Experimental results

Measurements on RbCr5S8 (C2/m, 28 atoms per cell, diffraction) yield a volume of the conventional unit cell of 515.3 Å³. By experiment, one obtains for CsFe2F6 (Pnma, Z = 4, 298 K, diffraction) a volume of the conventional unit cell of 565 Å³. By experiment, one obtains for AgPt3 (L1_2, Pm-3m, Z = 1) a volume of the conventional unit cell of 58.86 Å³. Measurements on KAu4In2 (I4/mcm, Z = 4, single crystal, 293 K, single-crystal X-ray diffraction) yield a volume of the conventional unit cell of 628.7 Å³. Measurements on CeIr3Si2 (orthorhombic ErRh3Si2-type, Imma, Z = 4, powder X-ray diffraction) yield a volume of the conventional unit cell of 390.7 Å³. By experiment, one obtains for CaC6O10N14H16 (P-1, Z = 1, 116 K, diffraction) a volume of the conventional unit cell of 495.4 Å³. By experiment, one obtains for Ti2Co3Ge (MgZn2 type, P63/mmc, Z = 2, x-ray diffraction) a volume of the conventional unit cell of 155.7 Å³. Measurements on UAs (Fm-3m, Z = 4, 300 K) yield a volume of the conventional unit cell of 193 Å³.